Q: What does SCAN give for CaSr<sub>2</sub>P<sub>4</sub> [Fdd2]?
A: The calculated band gap is 1.17 eV.

Measurements on Na2Ca2C3O9 (Amm2) find an optical gap of 6.05 eV (powder, UV cutoff edge in diffuse reflectance).
Q: What does GW (G0W0 from r2SCAN) give for shortite Na<sub>2</sub>Ca<sub>2</sub>C<sub>3</sub>O<sub>9</sub> (start: r²SCAN)?
A: The calculated band gap is 8.23 eV.

Q: What does r2SCAN give for BeMgSe<sub>2</sub> [P3m1]?
A: The calculated band gap is 3.35 eV.

Task: estimate the HSE06 result for Sc2MoC3 [Pbam].
Answer: calculated band gap 0.00 eV